Simulation summary

PaCaAsO2 [I4mm] by HSE → theoretical Eg^dir 0.87 eV, theoretical electronic band gap Eg with SOC included 0.51 eV, theoretical Eg^dir (with SOC) 0.63 eV
C14H16AlNS2 [P-1] by HSE → theoretical Eg^dir 3.45 eV, theoretical electronic band gap Eg with SOC included 3.45 eV
BN [Fmm2] by GW (G0W0 from r2SCAN) → theoretical Eg^dir 6.75 eV, VBM quasiparticle weight Z 0.80, Z factor at the conduction band edge 0.84; vs measured: BN (hexagonal (h-BN), P63/mmc): smallest direct gap 6.45 eV (film, doped, 300 K, photocurrent excitation spectroscopy)
NbMo2O6 [Pc] by r2SCAN+U → theoretical Eg^dir 1.13 eV
B2O3 [Cm] by HSE → theoretical Eg^dir 8.32 eV, crystal density 1.52 g/cm^3, energy above the convex hull of competing phases -1940 meV per atom; vs measured: B2O3 (amorphous): density 1.84 g/cm³ (commercial glass, from specific gravity)
Ti2Nb3Co4CuGe5 [C2] by HSE → theoretical Eg^dir 1.59 eV
Ba2SiSe4 [P21/m] by HSE → theoretical Eg^dir 3.26 eV, theoretical electronic band gap Eg with SOC included 3.21 eV
trirutile Cr2TeO6 by GW (G0W0 from r2SCAN) → theoretical Eg^dir 3.03 eV, theoretical electronic band gap Eg with SOC included 3.03 eV, VBM quasiparticle weight Z 0.72, Z factor at the conduction band edge 0.77